tetragonal Pb4SnS5 [No. 139]
functional: revTPSS
remark: doubtful: it includes the strain energy of another functional's geometry
formation enthalpy: -0.54 eV per atom

triclinic Si4O7S2 [No. 1]
functional: r2SCAN
formation enthalpy: -2.47 eV per atom

tetragonal YNi5Al2 [No. 139]
functional: PET-OMat-S (machine-learned potential)
formation enthalpy: -0.47 eV per atom

NaNO2 [Imm2]
functional: HSE06
formation enthalpy: -0.85 eV per atom
measured: formation enthalpy -359 kJ/mol (rhombic, 298 K)

rhombohedral K4HgBi2 [No. 166]
functional: r2SCAN+rVV10
formation enthalpy: -0.47 eV per atom

Ca3Mn2Ge3O12 garnet [No. 88]
functional: r2SCAN+U
formation enthalpy: -2.50 eV per atom

tetragonal Cd2LaInSi [No. 107]
functional: HSE06
remark: doubtful: it includes the strain energy of another functional's geometry
formation enthalpy: -0.34 eV per atom

monoclinic CaAgO2 [No. 12]
functional: r2SCAN
formation enthalpy: -1.74 eV per atom

Pd8AuSn6 [R-3]
functional: r2SCAN
formation enthalpy: -0.41 eV per atom

orthorhombic (NH4)2TiF5 [No. 62]
functional: r2SCAN+U+rVV10
formation enthalpy: -1.66 eV per atom

alpha-SnO
functional: PBEsol
formation enthalpy: -1.33 eV per atom
measured: formation enthalpy -285 kJ/mol, or -1.477 eV/atom (298 K)

tetragonal Mn20Co59 [No. 82]
functional: r2SCAN
formation enthalpy: -0.08 eV per atom

monoclinic Ti2Mo2C3 [No. 12]
functional: MACE-MPA-0 (machine-learned potential)
formation enthalpy: -0.57 eV per atom

tetragonal TiNbC2 [No. 141]
functional: r2SCAN
formation enthalpy: -0.85 eV per atom

MgBePb2P2As2 [P1]
functional: LDA
remark: doubtful: it includes the strain energy of another functional's geometry
formation enthalpy: -0.05 eV per atom

hexagonal InTaSe2 [No. 187]
functional: r2SCAN+rVV10
formation enthalpy: -0.75 eV per atom

monoclinic Ca3MgNp2N6 [No. 12]
functional: r2SCAN
formation enthalpy: -1.39 eV per atom

Heusler Pd2HfAl [Fm-3m]
functional: PBEsol
formation enthalpy: -0.84 eV per atom

cubic Ni6BSn2 [No. 225]
functional: AM05
formation enthalpy: -0.29 eV per atom

monoclinic TlPS2Se2 [No. 5]
functional: SCAN
remark: doubtful: it includes the strain energy of another functional's geometry
formation enthalpy: -0.22 eV per atom

C16H12FeN8 [C2/c]
functional: r2SCAN+rVV10
formation enthalpy: 0.05 eV per atom

tetragonal Y3Te2S [No. 139]
functional: r2SCAN+rVV10
formation enthalpy: -1.75 eV per atom

B11 TiAg [No. 129]
functional: revPBE
formation enthalpy: -0.07 eV per atom
measured: formation enthalpy -3.199 kJ/mol (powder, direct synthesis calorimetry)

monoclinic Ta3TiCN3 [No. 6]
functional: r2SCAN
formation enthalpy: -1.12 eV per atom